Computed values

Within DFT-PBE, LuCu<sub>5</sub>S<sub>4</sub> (#11) is found to have a volume of 17.4 Å³ per atom.

Experimentally, LiZnPS4 (I-4) has a volume of 20.96 Å³/atom (diffraction). Within PET-OMat-S (machine-learned potential), LiZnPS<sub>4</sub> (#82) is found to have a volume of 22.0 Å³ per atom.

Within DFT (r2SCAN), TiH<sub>4</sub>As<sub>2</sub>O<sub>9</sub> (#79) is found to have a volume of 10.7 Å³ per atom.

Within r2SCAN+U, LiNiCoF<sub>5</sub> (#15) is found to have a volume of 12.7 Å³ per atom.

Within DFT (r2SCAN), Sc6OsBi2 (P-62m) is found to have a volume of 23.3 Å³ per atom.

BaPaP2 (R-3m) was studied in DFT-PBEsol, where its volume equals 26.4 Å³ per atom.

Experiment gives PbS (Fm-3m) at ambient pressure a volume of 26.15 Å³/atom (diffraction). Within LAK, galena (PbS) (#225) (under 1.5 GPa) is found to have a volume of 27.3 Å³ per atom.

SrLu<sub>2</sub>Pd<sub>3</sub> (#123) was studied in DFT (r2SCAN), where its volume equals 21.8 Å³ per atom.

In the lab, Cd (P63/mmc) shows a volume of 21.59 Å³/atom (diffraction). hcp Cd was studied in DFT (r2SCAN), where its volume equals 21.8 Å³ per atom.

Within DFT (r2SCAN), Na<sub>2</sub>Pd (#139) (spin-paired calculation) is found to have a volume of 23.4 Å³ per atom.

Within DFT-PBE, Nd3O3(BO3) (Cmc21) is found to have a volume of 14.6 Å³ per atom.

NiMnCr<sub>2</sub>O<sub>6</sub> (#146) was studied in DFT-PBE, where its volume equals 9.7 Å³ per atom.